First-principles data

r²SCAN gives α-NaAlO2 (R-3m) a distance to the convex hull of 29 meV/atom, an atomization energy per atom of 5.37 eV per atom and a D_calc of 3.62 g/cm³. Experimentally, it has a density of 3.61 g/cm³ (α-NaFeO2 type, high-pressure form, synthesised at 110 kbar and 900 C). r2SCAN+rVV10 predicts that monoclinic RbMgPdCl₆ (C2, No. 5) has a distance to the convex hull of 73 meV/atom, an atomization energy per atom of 3.20 eV per atom and a D_calc of 2.82 g/cm³. r2SCAN+rVV10 predicts that orthorhombic K₂CaCuCl₅ (Cmc2₁, No. 36) has a distance to the convex hull of 11 meV/atom, an atomization energy per atom of 3.74 eV per atom and a D_calc of 2.64 g/cm³. r2SCAN+U gives triclinic TiW₃(PO₄)₆ (P1, No. 1) a distance to the convex hull of 5 meV/atom and a D_calc of 4.14 g/cm³. r2SCAN+U gives triclinic Cu₃Co₃Te₂O₁₆ (P1, No. 1) (remark: One compound that might be among its lowest competing phases, Cu5Co19O32 (structure by analogy, space group R3m, with 56 atoms in its primitive cell), went uncalculated, so the energy above the hull may be too low) a distance to the convex hull of 115 meV/atom. r2SCAN+rVV10 predicts that K2NpSbSe4 (P2/m) has a distance to the convex hull of 13 meV/atom, an atomization energy per atom of 3.84 eV per atom and a D_calc of 5.27 g/cm³. r2SCAN+rVV10 predicts that monoclinic C₁₂H₈CuN₂O₄ (Cc, No. 9) has a distance to the convex hull of 248 meV/atom, an atomization energy per atom of 5.31 eV per atom and a D_calc of 1.56 g/cm³. r2SCAN+rVV10 predicts that orthorhombic K₂LiCdCl₅ (Cmc2₁, No. 36) has a distance to the convex hull of 12 meV/atom, an atomization energy per atom of 3.24 eV per atom and a D_calc of 2.77 g/cm³. r2SCAN+rVV10 gives rhombohedral CsNpBr₆ (R3̄m, No. 166) a distance to the convex hull of 46 meV/atom, an atomization energy per atom of 3.37 eV per atom, a D_calc of 4.77 g/cm³ and a DFT+SOC formation energy of -1.563 eV per atom. r2SCAN+U predicts that trigonal FrCrMo₂O₈ (P3̄m1, No. 164) has a distance to the convex hull of 0.0 meV/atom, a D_calc of 4.26 g/cm³ and a DFT+SOC formation energy of -2.127 eV per atom. r2SCAN+rVV10 gives triclinic C₁₇H₁₇N₃ (P1̄, No. 2) a distance to the convex hull of 179 meV/atom, an atomization energy per atom of 5.01 eV per atom and a D_calc of 1.31 g/cm³. r2SCAN+rVV10 predicts that monoclinic PtBr₄ (P2/c, No. 13) has a distance to the convex hull of 7 meV/atom, an atomization energy per atom of 2.72 eV per atom, a D_calc of 6.22 g/cm³ and a DFT+SOC formation energy of -0.307 eV per atom. Experiment gives PtBr4 (Pbca) a cohesive energy of 2.43 eV per atom (heats of formation) and a formation enthalpy of -156.5 kJ/mol (298 K). r2SCAN+rVV10 predicts that monoclinic Rb₄Ge(P₂S₆)₂ (C2/c, No. 15) has a distance to the convex hull of 0.0 meV/atom, an atomization energy per atom of 3.60 eV per atom and a D_calc of 2.72 g/cm³. When Rb4Ge(P2S6)2 (monoclinic) is measured, the density is 2.669 g/cm³ (calculated from X-ray cell). r²SCAN gives orthorhombic SmScSe₃ (Cmcm, No. 63) (remark: 4f levels left out) a distance to the convex hull of 0.0 meV/atom and a D_calc of 5.93 g/cm³. r²SCAN gives Al2O3 (P1) a distance to the convex hull of 97 meV/atom, an atomization energy per atom of 6.35 eV per atom and a D_calc of 3.48 g/cm³. Measurements on Al2O3 (hexagonal, R-3c) find a density of 3.99 g/cm³ (298 K). Measurements on Al2O3 (phase not stated) find a cohesive energy of 6.386 eV per atom (heats of formation). r²SCAN gives rhombohedral RhBO₃ (R3̄c, No. 167) a distance to the convex hull of 0.0 meV/atom, an atomization energy per atom of 5.79 eV per atom and a D_calc of 5.96 g/cm³. r²SCAN predicts that tetragonal KO₃ (I4/mcm, No. 140) has a distance to the convex hull of 45 meV/atom, an atomization energy per atom of 3.01 eV per atom and a D_calc of 2.21 g/cm³. r2SCAN+rVV10 predicts that triclinic C₂₂H₂₀N₆O₁₀Zn (P1̄, No. 2) has a distance to the convex hull of 176 meV/atom, an atomization energy per atom of 5.09 eV per atom and a D_calc of 1.80 g/cm³. r²SCAN gives Ba3WO5I2 (Cmcm) a distance to the convex hull of 0.0 meV/atom, an atomization energy per atom of 5.53 eV per atom, a D_calc of 5.75 g/cm³ and a DFT+SOC formation energy of -2.718 eV per atom. r²SCAN predicts that tetragonal LiAgInF₆ (P4₂nm, No. 102) has a distance to the convex hull of 49 meV/atom, an atomization energy per atom of 3.71 eV per atom and a D_calc of 4.89 g/cm³. r2SCAN+rVV10 predicts that cubic AgI (F4̄3m, No. 216) has a distance to the convex hull of 22 meV/atom, an atomization energy per atom of 2.56 eV per atom, a D_calc of 5.63 g/cm³ and a DFT+SOC formation energy of -0.231 eV per atom. When it is measured, the density is 5.683 g/cm³ (miersite (α), 303 K) and the formation enthalpy is -14.91 kcal/mol (zinc blende (γ)). When AgI (phase not stated) is measured, the cohesive energy is 108.3 kcal/mol, or 2.348 eV per atom. r²SCAN gives monoclinic Ca₂Al₃Si₃O₁₃ (P2₁/m, No. 11) a distance to the convex hull of 68 meV/atom, an atomization energy per atom of 6.26 eV per atom and a D_calc of 3.34 g/cm³. r²SCAN gives fischesserite Ag₃AuSe₂ a distance to the convex hull of 0.0 meV/atom, an atomization energy per atom of 3.00 eV per atom, a D_calc of 8.92 g/cm³ and a DFT+SOC formation energy of -0.141 eV per atom. Measurements on it find a density of 9.1 g/cm³ (fischesserite, X-ray density) and a formation enthalpy of -77.17 kJ/mol (powder, 298.15 K, EMF of solid-state galvanic cells). r²SCAN gives tetragonal Rb₂BaSnO₄ (I4̄, No. 82) a distance to the convex hull of 90 meV/atom, an atomization energy per atom of 4.23 eV per atom, a D_calc of 4.45 g/cm³ and a DFT+SOC formation energy of -1.963 eV per atom.